CrAgSeTe (R3m), under biaxial strain of +1.5% in the (0001) plane / DFT (LDA) / computed bandgap energy 0.00 eV
PN2H (R3) / r2SCAN+rVV10 / computed bandgap energy 5.88 eV
Mg5CdS6 (R3) / r2SCANh / computed bandgap energy 4.16 eV
K2GeAs2O6 (R-3m) / DFT-HSE06 / computed bandgap energy 3.85 eV
Cd3Zn3S5Se (P3m1) / DFT (LDA) / computed bandgap energy 0.65 eV
Tc2MnCaO6 (R3) / DFT-HSE06 / computed bandgap energy 2.57 eV
rock-salt strontium telluride / MS2 / computed bandgap energy 2.05 eV [measured: smallest direct gap = 3.6 eV (optical spectroscopy)]
sodium lanthanum sulfide (R-3m) / DD-r2SCANH with spin-orbit coupling / computed bandgap energy 4.10 eV
lithium thiogallate (R3m), (11-20)-oriented surface, 5.4 Å thick / HSE06@PBE / computed bandgap energy 3.37 eV [measured: bulk LiGaS2 (Pna21): band gap = 4.15 eV]
bct indium, +3% [100] uniaxial strain / DFT-r2SCAN / computed bandgap energy 0.00 eV [measured: unstrained In (I4/mmm): band gap = 0 eV (a metal, no gap)]
EuIF (R-3m) / r2SCAN+rVV10 / computed bandgap energy 0.72 eV
beryllium oxide (Pbam) / DFT-HSE06 / computed bandgap energy 9.35 eV [measured: BeO (wurtzite, P63mc): band gap = 10.6 eV]